DFT results

r2SCAN+rVV10 gives BaAg2SiS4 (I222) (gap: HSE06, wavelength: 589, thickness: 500) a calculated Kane energy of the transition across the least direct gap of 0.06 eV.
DFT (r2SCAN) predicts that CoPSe (Pca21) has a volume of 15 Å³/atom.
r2SCAN+rVV10 with HSE06 band edges predicts that a Ba-site vacancy in Ba6Te3SeS2 (No. 12) (Wyckoff position 8j (0.25, 0.33, 0.73), chemical potential limit giving the lowest defect formation energy) has a formation energy with Fermi level in mid gap of 1.33 eV.
r2SCAN+U shifted to the HSE06 gap gives NiTiO3 (R3c) a refractive index at 589 nm (across c) of 2.39 and a refractive index at 589 nm (along c) of 2.26.
r2SCAN+rVV10 predicts that BaPtAl (P4/nmm) (remark: metallic, and in good metals electrons carry most of the heat) has a bulk over shear modulus of 1.75, a longitudinal sound speed of 2.28 km/s, a transverse sound speed of 1.30 km/s, a mean sound speed of 1.45 km/s, a Debye temperature of 145 K and a minimum lattice thermal conductivity of 0.31 W/(m K).
r2SCAN+rVV10 predicts that Sc2Te3 (Immm) has an electrons per atom (filled shells, Sc 3d) of 1.7, a band centre from the valence band top (filled shells, Sc 3d) of -2.65 eV, an electrons per atom (filled shells, Te 5s) of 1.8, a band centre from the valence band top (filled shells, Te 5s) of -11.08 eV, an electrons per atom (filled shells, Te 5p) of 4.6 and a band centre from the valence band top (filled shells, Te 5p) of -2.66 eV.
DFT (r2SCAN) gives CaPdPO6 (No. 149) (in the BaPdPO6 lattice) a shear modulus (Hill average) of 27.13 GPa, a Young's modulus (Hill average) of 70.04 GPa, an elastic constant C11 of 201.2 GPa, an elastic constant C12 of 72.65 GPa, an elastic constant C13 of -5.34 GPa and an elastic constant C33 of 72.79 GPa.
r2SCAN+rVV10 predicts that Cs3IF2 (No. 71) has a distance to the next valence band of 0.04 eV.
r2SCAN+rVV10 predicts that GaSAt (No. 14) has a nearest neighbours (Ga–S) of 2.32 Å and a nearest neighbours (Ga–At) of 2.61 Å.
DFT (r2SCAN) gives rock-salt ScS (Fm-3m) a spread of the superconducting gap over the Fermi surface in r2SCAN, with any correction for spin-orbit coupling of 54 %, a London penetration depth without defects in r2SCAN, with any correction for spin-orbit coupling of 40 nm, a coherence length without defects in r2SCAN, with any correction for spin-orbit coupling of 62 nm, a product of λ and the phonons' mean square energy in r2SCAN, with any correction for spin-orbit coupling of 327 meV² and a logarithmic mean energy of the phonons that couple of 16.0 meV.
r2SCAN shifted to the HSE06 gap gives HgThF6 (Fm-3m) an onset of direct absorption at 10 per μm of 6.29 eV, a direct absorption at 589 nm of 0.00 per μm and an efficiency of an ideal solar cell 0.5 μm thick by direct absorption of 0.0 %.
r2SCAN+U predicts that the random-alloy phase of Mg(V0.875Al0.125)2O4 (No. 88) has a volume of 11 Å³/atom.
DFT (r2SCAN) gives the YGa2/zinc oxide (000-1) metal-semiconductor junction an interface energy of -2.70 J/m².
r2SCAN+rVV10 predicts that C2H2F3NO (No. 19) has an energy above hull of 146 meV/atom, a cohesive energy of 4.51 eV/atom and a density of 2.06 g/cm³.
r2SCAN+U predicts that CsCo2PuBr8 (No. 148) has a density of 4.56 g/cm³.
r2SCAN+U predicts that TlAlTiSiO6 (No. 88) has a net magnetic moment of 0.0 μB/atom.
r2SCAN+rVV10 with HSE06 band edges gives a Se-site vacancy in ordered MgTe0.5Se0.5 (No. 122) (remark: further charges may be stable) a zero phonon line (electron capture at charge +2) of 1.69 eV, a relaxation energy (electron capture at charge +2) of 1.00 eV, a mean phonon energy (electron capture at charge +2) of 14 meV, a lower bound on the Huang Rhys factor (electron capture at charge +2) of 69.3, a classical barrier to nonradiative capture (electron capture at charge +2) of 0.12 eV and an emission peak if radiative (electron capture at charge +2) of 0.69 eV.
DFT (r2SCAN) gives Ni4Al3Ge (No. 146) a states at the Fermi level per eV per atom of its element (Ni 3d) of 0.27, a states at the Fermi level per eV per atom of its element (Al 3p) of 0.16, a states at the Fermi level per eV per atom of its element (Ge 4s) of 0.027 and a states at the Fermi level per eV per atom of its element (Ge 4p) of 0.16.
DFT (r2SCAN) predicts that UWC2 (No. 62) has a plasma frequency of 1.87 eV, a rms Fermi velocity of 1.73 ×10⁵ m/s, a resistivity times mean free path of 25.9 ×10⁻¹⁶ Ω m², a lowest plasma frequency of 1.24 eV, a highest plasma frequency of 2.35 eV and a resistivity times mean free path along best axis of 16.2 ×10⁻¹⁶ Ω m².
N12 gives Y6In2GaP3 (C2/m) a formation energy of -1.0 eV/atom.
DFT (r2SCAN) predicts that CuScS2 (No. 12) (at a temperature of 600 K) has a cubic forces at classical thermal displacements percent of harmonic of 30, a four phonon percent of heat carrying phonons scattering of 21 and a tunnelling percent of conductivity of 18.
AM05 predicts that Na2MnGe2Se6 (I4/mcm) has a calculated band gap of 1.0 eV. In the lab, Na2MnGe2Se6 (I4/mcm) shows an optical gap of 1.93 eV (an indirect gap, at an unstated temperature, by UV-vis-NIR spectroscopy).
r2SCAN+rVV10 gives C4H20I8N2O4Sb2 (No. 14) an electron mass (at 7° from c) of 1.4 m_e, an electron mass (along b) of 2.5 m_e and an electron mass (at 7° from the normal to the bc plane) of 4.8 m_e.
DFT (r2SCAN) predicts that Ca2YMgO (No. 123) has a quadrupole coupling size (O) of 1.32 MHz and a highest NQR line (O) of 0.397 MHz.